DFT results

YbCrSb3 [Pbcm] by r2SCAN meta-GGA => computed band gap with spin-orbit coupling 0.00 eV
Sr2Au2BiSb [P-6m2] by HSE06 hybrid DFT => computed band gap with spin-orbit coupling 0.00 eV
Mg3HgSn4As8 [P-4] by r2SCANh => computed band gap with spin-orbit coupling 0.84 eV, density 5.06 g/cm³, energy above competing phases 1 meV/atom
ordered Hf2.5Ti0.5Ru2 [P4/mmm] by r2SCAN meta-GGA => computed band gap with spin-orbit coupling 0.00 eV
La5Te6 [C2/m] by r2SCAN+rVV10 => computed band gap with spin-orbit coupling 0.00 eV
Ca3Ir2Zn3 [Pnma] by r2SCAN meta-GGA => computed band gap with spin-orbit coupling 0.00 eV
KAg2NpBr8 [P-1] by r2SCAN+U => computed band gap with spin-orbit coupling 0.00 eV
Zn2Sb [C2/m] by r2SCAN meta-GGA => computed band gap with spin-orbit coupling 0.00 eV
Cu6ZnFe2Sn3S12 [I-4] by HSE06 hybrid DFT => computed band gap with spin-orbit coupling 1.39 eV
ZnSn0.625Ge0.375As2 [I-42d], random alloy by HSE06 hybrid DFT => computed band gap with spin-orbit coupling 0.76 eV, computed gap bowing 0.18 eV
SnSb [Cmcm] by r2SCAN+rVV10 => computed band gap with spin-orbit coupling 0.00 eV; vs measured: SnSb (alloy, R-3m): band gap = 0 eV (metallic, no gap)
HgIn2F2 [I4/mmm] by HSE06 hybrid DFT => computed band gap with spin-orbit coupling 0.00 eV
Hf4MnRu5 [P4/mmm] by r2SCAN meta-GGA => computed band gap with spin-orbit coupling 0.00 eV
ScSb [P6_3/mmc] by HSE06 hybrid DFT => computed band gap with spin-orbit coupling 0.00 eV
AgSn2Sb3 [Cc] by r2SCAN+rVV10 => computed band gap with spin-orbit coupling 0.00 eV
MnPt7Ge2 [I4/mmm] by r2SCAN meta-GGA => computed band gap with spin-orbit coupling 0.00 eV
InTeSe3 [P21/m] by HSE06 hybrid DFT => computed band gap with spin-orbit coupling 0.00 eV
As2S2.25Se0.75 [P21/c], random alloy by HSE06 hybrid DFT => computed band gap with spin-orbit coupling 2.48 eV, computed least direct gap 2.76 eV, computed gap bowing 0.27 eV
SrPt6Al12 [R-3m] by r2SCAN meta-GGA => computed band gap with spin-orbit coupling 0.00 eV
InSbS2 [R-3m] by r2SCAN+rVV10 => computed band gap with spin-orbit coupling 0.00 eV
Rh2In2Sn [P4/mbm] by r2SCAN meta-GGA => computed band gap with spin-orbit coupling 0.00 eV
CsYbSe2 [P6_3/mmc] by r2SCAN+rVV10 => computed band gap with spin-orbit coupling 0.00 eV
SrInBi [Pnma] by HSE06 hybrid DFT => computed band gap with spin-orbit coupling 0.00 eV
Cu2CoSn3S8 [R-3m] by r2SCAN meta-GGA => computed band gap with spin-orbit coupling 0.00 eV